Computed values

With r2SCAN+D3(BJ), we obtain for a germanium atom occupying a silicon lattice site (Ge_Si) in wurtzstannite copper zinc silicon selenide (sublattice concentration 1/4) a theoretical largest energy gap near the Fermi level of 0.739 eV and a theoretical HOMO-LUMO energy gap ΔEHL of 0.739 eV. In the lab, undoped Cu2ZnSiSe4 (wurtz-stannite, Pmn21) shows a band gap of 2.2 eV (indirect, E parallel to c, extrapolated to 0 K).
With r2SCAN+rVV10, we obtain for germanium(II) sulfide (P6_3mc) an electron effective mass of 0.39 mₑ.
With DFT (r2SCAN), we obtain for Ca3Ni (Pnma) an elastic stiffness constant C11 of 34.3 GPa, an elastic stiffness constant C12 of 13.5 GPa, an elastic stiffness constant C13 of 14.6 GPa, an elastic stiffness constant C22 of 45.2 GPa, an elastic stiffness constant C23 of 17.1 GPa and an elastic stiffness constant C33 of 35.7 GPa.
Calculations on Co3NiAlGe3 (R3) with DFT (r2SCAN) yield a magnitude of CQ(Ni) of 1.47 MHz, a highest Ni NQR frequency of 0.733 MHz, a principal EFG component Vzz at the Al site of -1.21 ×10²¹ V/m², an asymmetry parameter η of the Al EFG tensor of 0.00, a magnitude of CQ(Al) of 4.29 MHz and a highest Al NQR frequency of 1.29 MHz.
With DFT (r2SCAN), we obtain for CdAu2F8 (P4/mcc) a cell volume per atom of 16 Å^3/atom. Experiment gives it a volume of 15.55 Å³/atom (diffraction).
Calculations on YFe (R-3m) with r2SCAN+rVV10 yield a formation energy per atom of 0.2 eV per atom.
Calculations on a thallium atom occupying a lead lattice site (Tl_Pb) in NaPbB5O9 (P2_1/c) with r2SCAN with HSE06 band edges yield a (+1/0) charge transition level above the VBM of 1.72 eV, a (+1/0) charge transition level below the CBM of 4.23 eV, a (0/-1) charge transition level above the VBM of 1.95 eV and a (0/-1) charge transition level below the CBM of 4.00 eV.
Calculations on the (010) surface of AgBiW2O8 (C2/m) with HSE06, as a correction to r2SCAN+rVV10 yield a surface HSE06 ionisation potential (IP) of 6.35 eV and a depth of the HSE06 conduction band minimum below the vacuum level of 2.49 eV.
Calculations on ordered ScHf0.25Zr0.75 (Pmn2_1) with DFT (r2SCAN) yield an elastic stiffness constant C11 of 137 GPa, an elastic stiffness constant C12 of 44.7 GPa, an elastic stiffness constant C13 of 45.5 GPa, an elastic stiffness constant C22 of 119 GPa, an elastic stiffness constant C23 of 51.4 GPa and an elastic stiffness constant C33 of 136 GPa.
Calculations on the (110) surface of FeB2 (Pnma) (ending in B over FeB, from the bulk band edges) with hybrid DFT (HSE06) yield a conduction band minimum below the vacuum level of 3.9 eV.
With r2SCAN+rVV10 with HSE06 band edges, we obtain for ZrMo2(100)/MgSiAs2(101) (remark: this method failed a lab check: a barrier's change between two metals on one substrate) an electron injection barrier of 0.63 eV and a hole injection barrier of 1.12 eV.
With r2SCAN+rVV10 with HSE06 band edges, we obtain for 1L-PtSeS/1L-SnS (remark: this method failed a lab check: barrier for holes) a valence-band offset (SnS minus PtSeS) of 1.120 eV.